formula, space group, system, experiment, theory, remark, result
CaGa2SiO6, C2/c, -, -, r²SCAN shifted to the HSE06 gap, -, RI (long-wavelength limit) 1.70; ε_inf 2.88; 589 nm refractive index 1.71; long-wavelength Δn 0.064; optical anisotropy Δn (589 nm) 0.067; Abbe value 53
γ′-Fe3NiN, -, -, saturation moment per atom 1.43 μB (powder), r²SCAN+SOC, -, spin magnetisation 1.92 T
HgAl4O7, "C2/c, no. 15", -, -, r2SCAN, -, Hg 5d PDOS per atom integrated over occupied states 9.9; VBM-referenced center of mass of the occupied Hg 5d partial DOS -4.44 eV; Al 3p PDOS per atom integrated over occupied states 0.7; VBM-referenced center of mass of the occupied Al 3p partial DOS -3.63 eV; O 2p PDOS per atom integrated over occupied states 5.2; VBM-referenced center of mass of the occupied O 2p partial DOS -2.64 eV
cubic zinc telluride, -, zirconium at the zinc position, -, r²SCAN+rVV10 with HSE06 band edges, further charges may be stable, 0–0 transition energy for hole capture starting from charge state 0 1.32 eV; E_rel (h⁺ capture at q = 0) 0.16 eV; average vibrational quantum for hole capture by a center of charge 0 20 meV; lower-bound Huang-Rhys factor for capture of a hole by the defect with charge 0 8.0; classical barrier height E_b for nonradiative h⁺ capture at q = 0 2.11 eV; photoluminescence peak energy for radiative recombination of a valence-band hole with the defect in charge state 0 1.16 eV
Pm-3m LaPd3(111) on Pnma SnS(100), -, -, -, r²SCAN+rVV10 with HSE06 band edges, this method failed a lab check: a barrier's change between two metals on one substrate, Schottky barrier Φ_n 0.527 eV; Schottky barrier Φ_p 0.702 eV
CaMgS2, "Cmcm, no. 63", -, -, HISS, -, calculated minimum direct band gap 4.666 eV
TiIr2Cu, "P4/mmm, no. 123", -, -, r2SCAN, -, K_0 260 GPa
K3BaAc2O6, "C2/m, no. 12", -, -, r2SCAN, -, calculated band-gap energy 0.0 eV
TaZnAl2, I4/mmm, -, -, r2SCAN, -, cell length a 3.810 angstrom; length of lattice vector c 8.601 angstrom; calculated density 7.987 g cm⁻³; average nearest-neighbor distance ⟨d_NN⟩ 2.694 angstrom; min. NN distance for Zn 2.694 angstrom
Rb2AgNbS4, "Fddd, no. 70", iron at the niobium position, -, r²SCAN+rVV10 with HSE06 band edges, -, emission bandwidth at 300 K for electron capture by a center of charge 0 0.39 eV
Bi8Te3, "R-3m, no. 166", (0001) in-plane biaxial strain of -0.5%, -, r2SCAN, -, strain energy 0.364 meV atom⁻¹; mean in-plane stress σ_∥ (positive = tensile) -0.319 GPa
LaRhGeSi2, "I4mm, no. 107", -, -, r2SCAN, -, elastic modulus c11 197 GPa; elastic modulus c12 71.6 GPa; elastic modulus c13 74.7 GPa; elastic modulus c33 203 GPa; elastic modulus c44 59.5 GPa; elastic modulus c66 57.9 GPa
InTeS, "P21/c, no. 14", -, -, r²SCAN+rVV10, -, enthalpy of formation -0.4 eV atom⁻¹
Ca3Sn2Si4O14, C2/c, -, -, r2SCAN, -, average electron effective mass 1.70 m0
2H-silver gallate, -, -, -, r2SCAN, -, average electron effective mass 0.36 m0
LiGe2N3, Cmc21, "(100) surface, ending in N over Ge", -, r2SCAN, -, displacement of surface nitrogen atoms away from the middle of the slab 0.02 angstrom
AgSc2AsSe2, "I-4m2, no. 119", +2% uniaxial deformation along [100], -, MACE-MPA-0 (machine-learned potential), -, volume 29 Å³ per atom
Ac2HgO2S2, "P-3m1, no. 164", -, -, r²SCAN+rVV10, -, volume 26 Å³ per atom
cobalt(0001)/dimolybdenum carbide (110) (ζ-Fe2N structure), -, -, -, r²SCAN+rVV10, this method failed its lab check, "work of separation 3.87 J/m^2; effective work of adhesion min(W_sep, 2γ_metal) 3.87 J/m^2; contact angle 59 degrees"
"Be in place of Ga at the interface of Al(001) on GaAs(001), ending in As", -, 1.56×10¹⁴ per cm², -, HSE06, an idealized interface; the same calculation in r2SCAN failed its lab check on Si and Ge, "Schottky barrier height for electrons, φ_Bn 1.22 eV; valence-band Schottky barrier 0.13 eV"
YBiO3, "C2/c, no. 15", -, -, r2SCAN, -, K_0 69 GPa
Ra3MnO5, I4/mcm, -, -, r²SCAN+U, -, electron effective mass m_n* (density of states) 31 m0; effective DOS N_c (T = 300 K) 4.4e+21 cm^-3; energy separation to the next conduction band of the same spin 0.00 eV; effective mass of holes 2.5 m0; hole DOS mass m_dh 2.9 m0; valence-band effective DOS at 300 K 1.3e+20 cm^-3
Zn2Mn(PO4)2, "P-1, no. 2", -, -, r²SCAN+U, -, elastic modulus c24 -5.1 GPa; elastic modulus c25 6.3 GPa; elastic modulus c26 -2.1 GPa; elastic modulus c34 10.5 GPa; elastic modulus c35 14.5 GPa; elastic modulus c36 -0.7 GPa
Ti4Co, "I4/m, no. 87", "(100) facet, film thickness 7.0 Å", -, PBEsol, -, density of states within about 0.2 eV of the Fermi energy 1.223 states/eV per atom